{"formula": "ErNi2Ge2 (CeAl2Ga2 type, I4/mmm, 10 atoms per cell)", "source": "experimental", "volume of the unit cell [Å³]": 157}
{"formula": "CoTe2 (CdI2 type, P-3m1, 3 atoms per cell, nominal composition)", "source": "experimental", "volume of the unit cell [Å³]": 67.42}
{"formula": "C8H8Br2CdN2S2 (P-1, Z = 2, 298 K, diffraction)", "source": "experimental", "volume of the unit cell [Å³]": 634.2}
{"formula": "NaAgF4 (I4/mcm, 24 atoms per cell, diffraction)", "source": "experimental", "volume of the unit cell [Å³]": 324.1}
{"formula": "KNbCu2Se4 (Ama2, 32 atoms per cell, diffraction)", "source": "experimental", "volume of the unit cell [Å³]": 813.5}
{"formula": "K2PtC4Br2N4 (P21/c, Z = 2, diffraction)", "source": "experimental", "volume of the unit cell [Å³]": 534.7}
{"formula": "SrLa2Fe2O7 (alloy, I4/mmm, 24 atoms per cell)", "source": "experimental", "volume of the unit cell [Å³]": 313.3}
{"formula": "Ga4Bi2O9 (Pbam, 30 atoms per cell, 293 K, diffraction)", "source": "experimental", "volume of the unit cell [Å³]": 359.2}
{"formula": "TbGa3Os (Pm-3m, Z = 3, diffraction)", "source": "experimental", "volume of the unit cell [Å³]": 263.1}
{"formula": "Ca2SiO4 (Pnma, 28 atoms per cell, diffraction)", "source": "experimental", "volume of the unit cell [Å³]": 392.6}
{"formula": "CaAl2Si2 (trigonal CaAl2Si2-type, P-3m1, 5 atoms per cell, 298 K, single crystal X-ray diffraction)", "source": "experimental", "volume of the unit cell [Å³]": 105.7}
{"formula": "Eu2Si3Ag (Fddd, Z = 16, diffraction)", "source": "experimental", "volume of the unit cell [Å³]": 2194}